First-principles data

[DFT-r2SCAN] B1 Cl1 Mg2 N2 (R-3m): average volume per atom = 13.4 Å³ per atom [measured: B1 Cl1 Mg2 N2 (Pbca): volume = 14.26 Å³/atom (diffraction)]
[r2SCAN+rVV10] Br4 Cs2 Pd1 (P4/mmm): formation energy from the elements = -1.36 eV/atom
[DFT-r2SCAN] Ba3 O6 Pa1 (R-3): formation energy from the elements = -3.13 eV/atom
[DFT-HSE06] AgZn3GaS5 (C2221): formation energy from the elements = -0.83 eV/atom
[DFT-r2SCAN] Mo1 Rh1 (Pmma): formation energy from the elements = -0.19 eV/atom
[HSE06 + SOC] GaAl3As4 (P-43m), holes: max. power factor/τ (Seebeck magnitude ≥ 100 μV/K, T = 300 K) = 8.2 ×10¹⁰ W/(m K² s), max. power factor/τ (Seebeck magnitude ≥ 100 μV/K, T = 600 K) = 33 ×10¹⁰ W/(m K² s)
[DFT-r2SCAN] Er2Al3Si2 (C2/m): C44 = 95.4 GPa, C55 = 72.0 GPa, C66 = 72.5 GPa, C15 = 5.0 GPa, C25 = 4.2 GPa, C35 = 3.8 GPa
[DFT-PBEsol] Ba1 O3 Pd1 (C2/m), (010) slab, t_film = 11.3 Å: E_vac − E_VBM = 4.83 eV
[DFT-r2SCAN] Ce2 N6 Sr3 U1 (C2/m): strontium 4d density of states at the Fermi energy per eV per strontium atom = 0.14, cerium 5d density of states at the Fermi energy per eV per cerium atom = 0.088, cerium 4f density of states at the Fermi energy per eV per cerium atom = 3.52, uranium 6d density of states at the Fermi energy per eV per uranium atom = 0.040, uranium 5f density of states at the Fermi energy per eV per uranium atom = 0.070, nitrogen 2p density of states at the Fermi energy per eV per nitrogen atom = 0.013
[r2SCAN+rVV10] Pnma BeAl2O4(101) on Fd-3m Si(100): work of separation per unit area = 1.56 J/m², shortest distance across the interface = 1.69 angstrom, interfacial dipole energy = -1.48 eV
[DFT-r2SCAN] Co5 Mg1 Sc12 (Immm): K_0 = 70 GPa
[rev-vdW-DF2] ZrSi2-type HfGe2, +2% uniaxial strain parallel to [001] (remark: without LO-TO splitting): ω_max(Γ) = 207 cm⁻¹
[DFT-r2SCAN] Li7TaO6 (R3), +1% biaxial strain in the (10-10) plane (remark: doubtful): average electron effective mass = 2.69 mₑ
[DFT-r2SCAN] Eu1 Ge2 Zn2 (I4/mmm): formation energy from the elements = -0.45 eV/atom
[DFT-r2SCAN] Al10 Fe2 Th1 (Cmcm): K_0 = 101 GPa
[DFT-r2SCAN] In1 Ru1 Zr2 (P4/mmm): lowest zone-center optical phonon frequency (negative if imaginary) = 76.97 cm⁻¹
[DFT-r2SCAN] Al6 Fe5 Ir1 (Cmmm): DOS at E_F with SOC = 0.27 per eV per atom, E_coh with spin-orbit coupling = 4.60 eV/atom
[DFT-r2SCAN] C1 Ge3 Si2 (P3m1), at a pressure of 8 GPa: calculated energy band gap = 0.00 eV
[DFT-r2SCAN] Ag2 Lu1 (P6/mmm), in the LuIn2 lattice: mean NN distance = 3.028 angstrom, average distance from the Ag site to its 3 nearest neighbors = 2.877 angstrom
[r2SCAN + SOC] Fe2 Ta1 Ti1 (P4/mmm): μ_orb of Fe (spins ∥ c) = 0.032 μB, Fe orbital magnetic moment (spin quantization axis along a) = 0.030 μB
[DFT-HSE06] ilmenite-type MgGeO3 (R-3): calculated energy band gap = 6.01 eV [measured: MgGeO3 (Pbca): optical gap = 5.68 eV (polycrystal, 295 K, diffuse reflectance)]
[r2SCAN shifted to the HSE06 gap] Ba1 O4 Sn3 (P-62c): refractive index perpendicular to the c axis at 589 nm = 2.46, refractive index n_c at 589 nm = 2.54
[r2SCAN shifted to the HSE06 gap] Ba2 F8 La1 Na1 (I-4m2): lowest photon energy with direct absorption coefficient α_dir ≥ 1 μm⁻¹ = 8.96 eV, calculated absorption onset energy minus bandgap = 0.18 eV, lowest photon energy with direct absorption coefficient α_dir ≥ 10 μm⁻¹ = 9.08 eV, linear absorption coefficient (direct transitions, 589 nm) = 0.00 per μm, limiting efficiency of a 0.5-micrometre-thick solar cell based on the direct absorption spectrum = 0.0 %
[DFT-HSE06] As4 Ga2 Ge1 In2 Si1 (Imm2): calculated E_g^dir = 0.93 eV
[DFT-r2SCAN] B4 Os3 Sc1 (Cmcm): DOS at E_F with SOC = 0.21 per eV per atom, E_coh with spin-orbit coupling = 7.00 eV/atom
[DFT-r2SCAN] H1 I1 O1 Sr1 (P63mc): lowest zone-center optical phonon frequency (negative if imaginary) = 29.60 cm⁻¹, one-third of the trace of the high-frequency dielectric tensor = 3.254, directionally averaged long-wavelength refractive index = 1.804, n_e − n_o = -0.005
[r2SCAN+rVV10] Cl5 K2 O1 Tc1 (Pnma): b-axis hole effective mass = 3.2 mₑ, hole mass along the a-axis = 41 mₑ
[DFT-r2SCAN] Au1 Mg1 Sc2 (P4/mmm): real part of the relative permittivity at 633 nm = -3.0, ε_2 at 633 nm = 15
[HSE06+D3(BJ)] Hf2 Nb1 Se2 Te4 (P3m1), +0.5% uniaxial strain parallel to [11-20]: density of electronic states g(E) within roughly 0.2 eV on either side of the Fermi level = 0.331 states/eV per atom, E_strained − E_unstrained = 0.181 meV per atom, uniaxial stress (tension positive) = 0.457 GPa
[DFT-r2SCAN] MnSc3Se6 (R-3): E_VBM − E_VBM(opposite spin) = 0.25 eV, width of the fully spin-polarized energy window above the CBM = 1.18 eV
[r2SCAN+rVV10 with HSE06 band edges] LaOI/HfS2 vdW heterojunction (remark: this method failed a lab check: barrier for holes): E_v(bottom layer) - E_v(top layer) = 0.102 eV
[r2SCAN+rVV10] Pd2PtTe6 (C2/m): real part of the relative permittivity at 633 nm = -0.05, ε_2 at 633 nm = 23